Calculations on L12 Cu3Ag (Pm-3m) (-1% biaxial strain in the (001) plane) with EAM (force field) (remark: without LO-TO splitting) yield a top zone-centre optical mode of 238 cm⁻¹.

With PBEsol, we obtain for silver indium ditelluride (AgInTe2) (I-42d, tetragonal) (remark: without LO-TO splitting) a top zone-centre optical mode of 165 cm⁻¹. Experiment gives AgInTe2 (I-42d) a highest zone-centre phonon of 168 cm⁻¹ (far-infrared reflectivity).

With PBE+D4, we obtain for hcp Cd (P63/mmc) (at 4 GPa) (remark: without LO-TO splitting) a top zone-centre optical mode of 138 cm⁻¹.

Calculations on zinc-blende GaAs (F-43m) (at 8 GPa) with PBEsol (remark: without LO-TO splitting) yield a top zone-centre optical mode of 294 cm⁻¹. In the lab, GaAs (F-43m) at ambient pressure shows a highest zone-centre phonon of 267.5 cm⁻¹ (zone-centre TO phonon).

Calculations on N3 P1 Ti1 (Cc, monoclinic) with r²SCAN (remark: without LO-TO splitting) yield a top zone-centre optical mode of 1173 cm⁻¹.

With PBEsol, we obtain for matlockite-type BaFI (remark: without LO-TO splitting) a top zone-centre optical mode of 245 cm⁻¹.

With PET-OMat-S (machine-learned potential), we obtain for Ge3 Nb1 (I4/mmm, tetragonal) (remark: without LO-TO splitting) a top zone-centre optical mode of 175 cm⁻¹.

With PBEsol, we obtain for NbTiMo2 (Cmmm) (remark: without LO-TO splitting) a top zone-centre optical mode of 247 cm⁻¹.

Calculations on 2H-MoSe2 (P63/mmc) with r2SCAN+rVV10 (remark: without LO-TO splitting) yield a top zone-centre optical mode of 355 cm⁻¹. When MoSe2 (bilayer, P63/mmc) is measured, the highest zone-centre phonon is 354 cm⁻¹ (few layers, 2 layers, 4 K, near-resonant Raman).

Calculations on B1 scandium monoarsenide with PBEsol (remark: without LO-TO splitting) yield a top zone-centre optical mode of 249 cm⁻¹.

With PBEsol, we obtain for Li2O (Fm-3m) (at 6 GPa) (remark: without LO-TO splitting) a top zone-centre optical mode of 575 cm⁻¹. Experiment gives Li2O (antifluorite, Fm-3m) at ambient pressure a highest zone-centre phonon of 520 cm⁻¹ (powder, Raman spectroscopy).

Calculations on B2 CoAl (Pm-3m) (+0.75% uniaxial strain along [110]) with PBE (remark: without LO-TO splitting) yield a top zone-centre optical mode of 335 cm⁻¹.

With r²SCAN, we obtain for C1 Nb1 Si1 W1 (P3m1, trigonal) (remark: without LO-TO splitting) a top zone-centre optical mode of 633 cm⁻¹.

Calculations on rubidium azide (RbN3) (P4/mmm, tetragonal) (under an applied pressure of 8 GPa) with PBEsol (remark: without LO-TO splitting) yield a top zone-centre optical mode of 2238 cm⁻¹. As measured, RbN3 (I4/mcm) at ambient pressure has a highest zone-centre phonon of 2008 cm⁻¹ (infrared).

With LDA, we obtain for wurtzite boron monophosphide (under an applied pressure of 3 GPa) (remark: without LO-TO splitting) a top zone-centre optical mode of 832 cm⁻¹. In experiments on BP (zinc blende, F-43m) at ambient pressure, the highest zone-centre phonon is 794 cm⁻¹ (300 K, Raman scattering).

With PET-OMAD-S (machine-learned potential), we obtain for As1 Hg1 K1 (P63/mmc, hexagonal) (remark: without LO-TO splitting) a top zone-centre optical mode of 167 cm⁻¹.

Calculations on FeSi-type PtAl with PET-OMAD-S (machine-learned potential) (remark: without LO-TO splitting) yield a top zone-centre optical mode of 334 cm⁻¹.

With PBEsol, we obtain for Mg1 Te4 Zn3 (I-42m, tetragonal) (remark: without LO-TO splitting) a top zone-centre optical mode of 259 cm⁻¹.

With PBEsol, we obtain for Mg1 Te3 Zn2 (I-4m2, tetragonal) (remark: without LO-TO splitting) a top zone-centre optical mode of 285 cm⁻¹.

With PET-OMAD-S (machine-learned potential), we obtain for Au1 Ir1 (Pm-3m, cubic) (remark: without LO-TO splitting) a top zone-centre optical mode of 177 cm⁻¹.

With PET-OMat-S (machine-learned potential), we obtain for P6 Y1 (Pm-3m, cubic) (remark: without LO-TO splitting) a top zone-centre optical mode of 543 cm⁻¹.

Calculations on Br1 F2 K1 (R-3m, rhombohedral) with HSE06 (remark: without LO-TO splitting) yield a top zone-centre optical mode of 479 cm⁻¹.

Calculations on Ba1 H5 Na1 Pt1 (Imm2, orthorhombic) with r²SCAN (remark: without LO-TO splitting) yield a top zone-centre optical mode of 2065 cm⁻¹.

With MEAM (force field), we obtain for titanium (Ti) (P6/mmm, hexagonal) (under an applied pressure of 12 GPa) (remark: without LO-TO splitting) a top zone-centre optical mode of 288 cm⁻¹.